DFT (r2SCAN) predicts that eulytine (bismuth orthosilicate) has a static dielectric constant of 15.6. Experimentally, it has a static permittivity of 13.3 (ceramic, sintered at 900 °C, loss given at 15 GHz).

r²SCAN+U and HSE06 gives CoSnF4 in P-1 a static dielectric constant of 20.3.

r²SCAN+D4 predicts that K2NiF4-type Ca2SiO4 in I4/mmm (-1% biaxial strain in the (100) plane) has a static dielectric constant of 14.1.

DFT (PBEsol) predicts that BeHgS₄Zn₂ in R3m, no. 160 ([11̄00] axis strained uniaxially by -0.75%) (remark: doubtful) has a static dielectric constant of 11.3.

r²SCAN+U and HSE06 gives BaFeSi4O10 in P21212 a static dielectric constant of 7.5.

DFT (r2SCAN) predicts that La2ZnTi3O10 in I-4m2 has a static dielectric constant of 81.9.

r²SCAN and r²SCAN+rVV10 gives Al₂GaSb₃ in Cc, no. 9 a static dielectric constant of 12.7.

DFT (r2SCAN) predicts that PbSn2ZnSe4 in Cm (remark: doubtful) has a static dielectric constant of 24.7.

DFT (r2SCAN) gives CaO₃Sr₂ in P3̄m1, no. 164 a static dielectric constant of 16.4.

r²SCAN+U and HSE06 predicts that Mn₃O₁₀Sr₄ in Cmce, no. 64 has a static dielectric constant of 20.3.

r²SCANh predicts that double perovskite AlCa₂NbO₆ has a static dielectric constant of 23.0. In the lab, AlCa2NbO6 (P21/c) shows a static permittivity of 30 (dielectric resonator).

DFT (r2SCAN) predicts that Br₃InTl in R3, no. 146 has a static dielectric constant of 15.1.

DFT (PBEsol) gives cubic BAs in F-43m a static dielectric constant of 10.0.

r²SCAN+U and HSE06 gives Sr2CrNbO6 in C2/m a static dielectric constant of 23.2. Experimentally, SrCr0.5Nb0.5O3 (alloy) has a static permittivity of 35 (ceramic, microwave frequency).

DFT (r2SCAN) predicts that monoclinic indium vanadate in C2/m, no. 12 has a static dielectric constant of 9.6.

RPBE predicts that chalcopyrite ZnSnP2 in I-42d has a static dielectric constant of 15.0. In experiments on it, the static permittivity is 10 (chalcopyrite, 300 K).